Compound	Symmetry	Case	Theory	Remark	Result	measured
Y3Ag2Ir	No. 164	-	PET-OMAD-S (machine-learned potential)	-	G_VRH 34.88 GPa; modulus of elasticity (Hill average) 92.85 GPa; maximum zone-centre vibrational frequency of the computational cell 171.7 cm^-1; alloy formation enthalpy from the Pm-3m parent compounds YIr and YAg -38.20 meV per atom; Poisson's ratio (Voigt–Reuss–Hill average) 0.331; polycrystalline P-wave velocity 3.980 km s⁻¹	-
NbW2CN2	No. 187	-	PET-OMat-S (machine-learned potential)	-	G_VRH 222.8 GPa; modulus of elasticity (Hill average) 550.1 GPa; elastic tensor component C11 643.7 GPa; elastic tensor component C12 202.2 GPa; elastic tensor component C13 170.6 GPa; elastic tensor component C33 737.2 GPa	-
Au	I4/mmm	-	EAM (force field)	doubtful	G_VRH 27.53 GPa; modulus of elasticity (Hill average) 78.30 GPa; elastic tensor component C11 186.5 GPa; elastic tensor component C12 157.5 GPa; elastic tensor component C44 42.21 GPa; Poisson's ratio (Voigt–Reuss–Hill average) 0.422	Au (Fm-3m): shear modulus = 28.2 GPa (polycrystal), Poisson's ratio = 0.423 (polycrystal, drawn rod, static lateral contraction); Au (fcc, Fm-3m): Young's modulus = 80 GPa (293 K)
Ga2PN	No. 115	-	GGA-PBEsol	-	G_VRH 66.37 GPa; modulus of elasticity (Hill average) 167.7 GPa; elastic tensor component C11 218.6 GPa; elastic tensor component C12 51.14 GPa; elastic tensor component C13 87.64 GPa; elastic tensor component C33 174.0 GPa	-
K2PdC2	No. 164	-	GGA-PBEsol	-	G_VRH 16.71 GPa; modulus of elasticity (Hill average) 43.72 GPa; elastic tensor component C11 39.07 GPa; elastic tensor component C12 17.45 GPa; elastic tensor component C13 11.06 GPa	-
CdCSe3	No. 167	-	GGA-PBEsol	-	G_VRH 14.53 GPa; modulus of elasticity (Hill average) 39.44 GPa; elastic tensor component C11 83.94 GPa; elastic tensor component C12 45.25 GPa; elastic tensor component C13 34.94 GPa	-
Pb2CdSTe2	P-3m1	-	PET-OMAD-S (machine-learned potential)	-	G_VRH 20.15 GPa; modulus of elasticity (Hill average) 53.07 GPa; elastic tensor component C11 74.55 GPa; elastic tensor component C12 34.80 GPa; elastic tensor component C13 38.04 GPa; elastic tensor component C33 64.03 GPa	-
RuIr	No. 123	-	PET-OMAD-S (machine-learned potential)	-	G_VRH 255.1 GPa; modulus of elasticity (Hill average) 613.9 GPa; maximum zone-centre vibrational frequency of the computational cell 194.5 cm^-1; ΔE_mix vs. Fm-3m Ir and Fm-3m Ru -62.77 meV per atom; Poisson's ratio (Voigt–Reuss–Hill average) 0.203; polycrystalline P-wave velocity 6.206 km s⁻¹	-
CoAgAl3	P3m1	-	PET-OMat-S (machine-learned potential)	-	G_VRH 61.36 GPa; modulus of elasticity (Hill average) 155.3 GPa; elastic tensor component C11 186.3 GPa; elastic tensor component C12 76.15 GPa; elastic tensor component C13 65.02 GPa; elastic tensor component C33 209.9 GPa	-
CaCo2Ge2	No. 139	-	PET-OMAD-S (machine-learned potential)	-	G_VRH 62.90 GPa; modulus of elasticity (Hill average) 157.3 GPa; elastic tensor component C11 185.8 GPa; elastic tensor component C12 71.01 GPa; elastic tensor component C13 69.94 GPa; elastic tensor component C33 156.6 GPa	-
AlBP2	P-4m2	+1% uniaxial strain along [100]	GGA-PBEsol	-	G_VRH 74.55 GPa; modulus of elasticity (Hill average) 183.3 GPa; E_strain 0.887 meV per atom; uniaxial tensile stress (negative in compression) 1.946 GPa; Poisson's ratio (Voigt–Reuss–Hill average) 0.229	-
CdS	No. 194	-	GGA-PBEsol	-	G_VRH 15.97 GPa; modulus of elasticity (Hill average) 45.02 GPa; relative energy vs. the wurtzite polymorph 129.7 meV per atom; Poisson's ratio (Voigt–Reuss–Hill average) 0.409; polycrystalline P-wave velocity 4.174 km s⁻¹	CdS (P63mc): Poisson's ratio = 0.38; CdS (hexagonal, P63mc): shear modulus = 15 GPa (polycrystal, 293 K), Young's modulus = 42 GPa (polycrystal, 293 K); CdS (wurtzite, P63mc): longitudinal speed of sound = 4.24 km/s
ordered K0.25Na0.75F	No. 221	-	PET-OMAD-S (machine-learned potential)	-	G_VRH 25.43 GPa; modulus of elasticity (Hill average) 63.58 GPa; maximum zone-centre vibrational frequency of the computational cell 350.8 cm^-1; alloy formation enthalpy from the Fm-3m parent compounds NaF and KF 61.45 meV per atom; Poisson's ratio (Voigt–Reuss–Hill average) 0.250; polycrystalline P-wave velocity 5.389 km s⁻¹	-
rock salt NaBr	-	under 2 GPa pressure	PET-OMAD-S (machine-learned potential)	-	G_VRH 15.13 GPa; modulus of elasticity (Hill average) 38.96 GPa; elastic tensor component C11 66.81 GPa; elastic tensor component C12 12.37 GPa; elastic tensor component C44 9.99 GPa; Poisson's ratio (Voigt–Reuss–Hill average) 0.287	NaBr (Fm-3m) at ambient pressure: Young's modulus = 29 GPa, C12 = 10.01 GPa (300 K), Poisson's ratio = 0.26; NaBr (NaCl structure, Fm-3m) at ambient pressure: C44 = 9.9 GPa (single crystal, 298 K, adiabatic, ultrasonic); NaBr (cubic, Fm-3m) at ambient pressure: shear modulus = 11 GPa (293 K, polycrystalline average calculated from single-crystal elastic data); NaBr (rock-salt, Fm-3m) at ambient pressure: C11 = 38.7 GPa (single crystal, 293 K)
ordered In0.5Al0.5P	No. 115	+0.8% uniaxial strain parallel to [110]	GGA-PBEsol	-	G_VRH 38.01 GPa; modulus of elasticity (Hill average) 97.64 GPa; E_strain 0.317 meV per atom; uniaxial tensile stress (negative in compression) 0.569 GPa; Poisson's ratio (Voigt–Reuss–Hill average) 0.284	-
SnSi5	I-4m2	-	PET-MAD-S 1.6 (machine-learned potential)	-	G_VRH 45.49 GPa; modulus of elasticity (Hill average) 114.0 GPa; elastic tensor component C11 142.0 GPa; elastic tensor component C12 33.44 GPa; elastic tensor component C13 54.56 GPa; elastic tensor component C33 123.4 GPa	-
ordered ZnSe0.25S0.25Te0.5	No. 10	-	MACE-MPA-0 (machine-learned potential)	-	G_VRH 26.91 GPa; modulus of elasticity (Hill average) 70.40 GPa; Poisson's ratio (Voigt–Reuss–Hill average) 0.308; polycrystalline P-wave velocity 3.935 km s⁻¹; polycrystalline shear wave velocity 2.072 km s⁻¹; Debye temperature from elastic constants 250.8 K	-
AlB2-type YB2	No. 191	-	PET-OMAD-S (machine-learned potential)	-	G_VRH 139.6 GPa; modulus of elasticity (Hill average) 321.5 GPa; elastic tensor component C11 329.1 GPa; elastic tensor component C12 50.47 GPa; elastic tensor component C13 78.29 GPa; elastic tensor component C33 312.6 GPa	-
rutile-type MgH2	-	-	LDA	-	G_VRH 33.91 GPa; modulus of elasticity (Hill average) 84.30 GPa; elastic tensor component C11 71.89 GPa; elastic tensor component C12 44.58 GPa; elastic tensor component C13 32.89 GPa	-
Ag3Pb	No. 221	-	GGA-PBEsol	-	G_VRH 19.98 GPa; modulus of elasticity (Hill average) 55.69 GPa; maximum zone-centre vibrational frequency of the computational cell 131.2 cm^-1; ΔE_mix vs. Fm-3m Pb and Fm-3m Ag 94.33 meV per atom; Poisson's ratio (Voigt–Reuss–Hill average) 0.394; polycrystalline P-wave velocity 3.152 km s⁻¹	-
cubic BN	-	under 20 GPa pressure	GGA-PBE	-	G_VRH 416.4 GPa; modulus of elasticity (Hill average) 951.4 GPa; elastic tensor component C11 870.3 GPa; elastic tensor component C12 229.8 GPa; elastic tensor component C44 496.4 GPa	BN (F-43m) at ambient pressure: C44 = 480 GPa; BN (cubic, F-43m) at ambient pressure: Young's modulus = 860 GPa, C11 = 820 GPa (298 K), C12 = 190 GPa (298 K); BN (zincblende, F-43m) at ambient pressure: shear modulus = 410 GPa (ceramic, resonance ultrasound spectroscopy with micromechanics correction)
Au2S	Pn-3m	-	GGA-PBEsol	-	G_VRH 3.54 GPa; modulus of elasticity (Hill average) 10.46 GPa; elastic tensor component C11 85.83 GPa; elastic tensor component C12 80.19 GPa; elastic tensor component C44 4.11 GPa	-
rock salt RbBr	-	-	GGA-PBEsol	-	G_VRH 6.95 GPa; modulus of elasticity (Hill average) 17.86 GPa; elastic tensor component C11 33.42 GPa; elastic tensor component C12 4.15 GPa; elastic tensor component C44 4.00 GPa; maximum zone-centre vibrational frequency of the computational cell 89.57 cm^-1	shear modulus = 6.5 GPa (298 K, Hill average of single-crystal elastic constants, ultrasonic), Young's modulus = 16.71 GPa (NaCl structure, polycrystal, 298 K, Voigt-Reuss-Hill average of single-crystal constants, from single-crystal elastic constants), C11 = 31.6 GPa (NaCl structure, 298 K, adiabatic), C12 = 4.672 GPa (300 K), C44 = 3.8 GPa (295 K)
LiBC	P63/mmc	+1% uniaxial strain along [1-100]	GGA-PBEsol	-	G_VRH 134.5 GPa; modulus of elasticity (Hill average) 311.2 GPa; E_strain 1.411 meV per atom; uniaxial tensile stress (negative in compression) 6.253 GPa; Poisson's ratio (Voigt–Reuss–Hill average) 0.157	-
B1 ZnO	-	-	GGA-PBE	-	G_VRH 61.99 GPa; modulus of elasticity (Hill average) 165.6 GPa; elastic tensor component C11 222.1 GPa; elastic tensor component C12 141.0 GPa; elastic tensor component C44 82.38 GPa	ZnO (P63mc): Young's modulus = 125 GPa (ceramic, approximate, extrapolated to zero porosity, ultrasonic velocity); ZnO (wurtzite, P63mc): shear modulus = 44 GPa (ceramic)
AlSb	F-43m	at 2 GPa	GGA-PBEsol	-	G_VRH 29.28 GPa; modulus of elasticity (Hill average) 76.00 GPa; elastic tensor component C11 89.04 GPa; elastic tensor component C12 49.41 GPa; elastic tensor component C44 38.05 GPa	AlSb (F-43m) at ambient pressure: shear modulus = 32.5 GPa (isotropic average), C11 = 89.4 GPa (300 K), C12 = 43.41 GPa (single crystal, 298 K), C44 = 41.5 GPa (single crystal, 298 K, adiabatic); AlSb (zincblende, F-43m) at ambient pressure: Young's modulus = 79.4 GPa (isotropic polycrystal average)
Ba2AsCl	No. 166	-	PET-OMAD-S (machine-learned potential)	-	G_VRH 15.66 GPa; modulus of elasticity (Hill average) 39.27 GPa; elastic tensor component C11 51.60 GPa; elastic tensor component C12 18.17 GPa; elastic tensor component C13 17.28 GPa; elastic tensor component C33 34.71 GPa	-
NbSiC2	No. 156	-	GGA-PBEsol	-	G_VRH 66.81 GPa; modulus of elasticity (Hill average) 180.8 GPa; elastic tensor component C11 347.3 GPa; elastic tensor component C12 104.6 GPa; elastic tensor component C13 139.8 GPa; elastic tensor component C33 388.4 GPa	-
LuAsO4	No. 141	-	PET-OMAD-S (machine-learned potential)	-	G_VRH 55.26 GPa; modulus of elasticity (Hill average) 143.4 GPa; elastic tensor component C11 187.6 GPa; elastic tensor component C12 54.03 GPa; elastic tensor component C13 76.49 GPa; elastic tensor component C33 311.9 GPa	-
CSnO4	No. 5	-	SevenNet-0 (machine-learned potential)	-	G_VRH 24.26 GPa; modulus of elasticity (Hill average) 66.22 GPa; Poisson's ratio (Voigt–Reuss–Hill average) 0.365; polycrystalline P-wave velocity 4.898 km s⁻¹; polycrystalline shear wave velocity 2.258 km s⁻¹; Debye temperature from elastic constants 337.2 K	-
ordered Al0.5Ga0.5P	No. 115	-	GGA-PBEsol	-	G_VRH 49.11 GPa; modulus of elasticity (Hill average) 123.7 GPa; maximum zone-centre vibrational frequency of the computational cell 433.8 cm^-1; alloy formation enthalpy from the F-43m parent compounds GaP and AlP 4.204 meV per atom; polycrystalline shear wave velocity 3.890 km s⁻¹; Debye temperature from elastic constants 471.9 K	-
KAgTa2O6	No. 123	1/1 superlattice	MACE-MPA-0 (machine-learned potential)	-	G_VRH 93.47 GPa; modulus of elasticity (Hill average) 240.2 GPa; Poisson's ratio (Voigt–Reuss–Hill average) 0.285; polycrystalline P-wave velocity 6.337 km s⁻¹; polycrystalline shear wave velocity 3.474 km s⁻¹; Debye temperature from elastic constants 490.8 K	-